- Fe3Si2O8 [P21/c]: r2SCAN ρ_calc 4.14 g/cm3, E_compound − E_competing phases 88 meV/atom, cohesive energy per atom 5.73 eV/atom [expt.: density 4.09 g/cm³ (laihunite)]
- PbSb2Te4 [R-3m]: optB86b-vdW formation energy from the elements -0.20 eV/atom
- ScMg6AlB4 [P-6m2], wavelength: 532, thickness: 10: PBEsol smallest principal value of ħω_p 3.33 eV, spectral reflectance at 532 nm 80 %, plasmonic figure of merit −ε′/ε″ at 532 nm 1.85, CIE L* 92, redness (a*) -1, b* 4
- LuPb3 [Pm-3m]: r2SCAN ρ_calc 11.77 g/cm3, E_compound − E_competing phases 42 meV/atom, cohesive energy per atom 3.42 eV/atom, N(E_F) 0.62 per eV per atom
- CuCo(TeO3)2 [P2_1/c]: r2SCAN magnetic moment 0.00 μ_B/atom
- TiSiN [I-4m2]: PET-OMAD-S (machine-learned potential) lowest zone-centre optic mode frequency (negative when imaginary) -336.8 cm^-1
- SrBeAsH [P3m1]: r2SCAN computed direct band gap 2.74 eV
- Li3PrSb2 [P-3m1]: PBEsol, harmonic maximum lattice vibrational frequency at the PBEsol level 398 cm^-1, largest imaginary phonon frequency from PBEsol (shown as negative, 0 if none) 0 cm^-1, PBEsol frequency of the lowest zone-center optical mode (imaginary given as negative) 90 cm^-1, average Sb vibrational frequency (PBEsol) 101 cm^-1, Sb RMS thermal displacement per Cartesian direction at 298 K from PBEsol 0.092 Å
- rock-salt LaP [Fm-3m]: r2SCAN, averaged at 300 K avg. m_h* 0.379 m_0
- V3O5 [P-1]: r2SCAN+U ρ_calc 4.69 g/cm3 [expt.: V3O5 (low-temperature phase, P2/c): density 4.72 g/cm³ (298 K, calculated from X-ray cell)]
- CsAs [P2_1/c]: HSE06 computed energy band gap 1.20 eV
- Sr2HfZrO6 [P21/c]: r2SCAN computed direct band gap 4.54 eV
- Ag2PSe3 [P312]: HSE06 computed direct band gap 1.47 eV
- KNa2PS4 [I-42m]: revPBE computed energy band gap 2.73 eV
- UCr2Si2C [P4/mmm]: r2SCAN maximum local magnetic moment 1.82 μ_B, saturation magnetisation μ_0M_s 0.00 T, Fermi-level spin polarization magnitude 0.0 %, lowest energy among non-FM spin configurations, referenced to FM -28 meV per magnetic atom
- NaLuW2O8 [I-4m2]: HSE06 computed direct band gap 5.60 eV
- inverse spinel Mg2TiO4 [Imma]: r2SCAN magnetic moment 0.00 μ_B/atom
- Σ3(111) boundary of Mo containing two B solutes: VASP (PBEsol) grain boundary energy -0.658 J/m2, embrittlement potency -0.527 eV per solute, e_GB 0.582 Å
- AcOBr [P4/nmm]: r2SCAN+rVV10 ρ_calc 7.77 g/cm3, E_compound − E_competing phases -215 meV/atom, cohesive energy per atom 6.07 eV/atom [expt.: density 7.9 g/cm³ (tetragonal, 298 K)]
- face-centered cubic Au: optB88-vdW atomic volume 18.0 Å3/atom [expt.: volume 16.88 Å³/atom (293 K, diffraction)]
- 2H-CdI2 [P-3m1]: r2SCAN+rVV10 ρ_calc 5.65 g/cm3, E_compound − E_competing phases -80 meV/atom, cohesive energy per atom 2.12 eV/atom [expt.: density 5.67 g/cm³ (α (C6)), cohesive energy 126 kcal/mol (CdI2 type)]
- graphite (C) [P6_3/mmc], (0001) in-plane biaxial strain of +0.5%: LDA atomic volume 8.5 Å3/atom [expt.: unstrained C (P63/mmc): volume 8.82 Å³/atom (diffraction)]
- KNaTlPO4 [P2_1/m]: r2SCAN formation energy from the elements -2.14 eV/atom
- IrCu [P-6m2]: PBEsol lowest zone-centre optic mode frequency (negative when imaginary) 108.0 cm^-1, basal-plane resistivity due to electron-phonon scattering at 300 K 17.25 μΩ·cm, ρ_c (phonon-limited, 300 K) 29.54 μΩ·cm, electron-phonon coupling strength λ 0.482, electron MFP at 300 K 3.708 nm